{"formula": "Ti2PdTe3Se3", "sg": "R3, No. 146", "xc": "HSE", "computed band gap [eV]": 0.34}
{"formula": "Al3Sb2As", "sg": "Cmcm", "case": "+1.2% uniaxial strain along [001]", "xc": "GGA-PBEsol", "computed band gap [eV]": 0.00}
{"formula": "strontium hexagallate", "sg": "P6_3mc, No. 186", "xc": "HSE", "computed band gap [eV]": 4.02}
{"formula": "tantalum(V) nitride", "sg": "Cmcm, No. 63", "case": "on the r2SCAN structure", "xc": "HSE", "computed band gap [eV]": 2.23}
{"formula": "HgCd2STe2", "sg": "Cm, No. 8", "xc": "B3LYP", "computed band gap [eV]": 1.13}
{"formula": "NaGe3P3", "sg": "Pmc21", "xc": "r²SCAN+D4", "computed band gap [eV]": 1.36, "experimental value": "band gap 2.06 eV (powder, diffuse reflectance)"}
{"formula": "Ru5Mn3", "sg": "I4/mmm, No. 139", "xc": "MS-B86bl", "remark": "not the ground state", "computed band gap [eV]": 0.00}
{"formula": "CaCe(BO3)2", "sg": "R-3, No. 148", "xc": "HSE", "computed band gap [eV]": 3.64}
{"formula": "MoV2S6", "sg": "R-3, No. 148", "case": "+2.4% uniaxial strain along [11-20], other dimensions held", "xc": "HSE", "computed band gap [eV]": 0.00}
{"formula": "OsSeS", "sg": "R3, No. 146", "xc": "r²SCAN", "computed band gap [eV]": 0.00}
{"formula": "HgIn2Te4", "sg": "I-42m, No. 121", "case": "on the r2SCAN+rVV10 structure", "xc": "DD-r²SCANH with spin-orbit coupling", "computed band gap [eV]": 1.06, "experimental value": "band gap 0.9 eV (defect stannite, single crystal, 300 K, direct, E perpendicular to c, electroreflectance)"}
{"formula": "Sc3SiTe2(010)", "sg": "C2/m, No. 12", "case": "6.0 Å film", "xc": "HSE", "computed band gap [eV]": 0.00}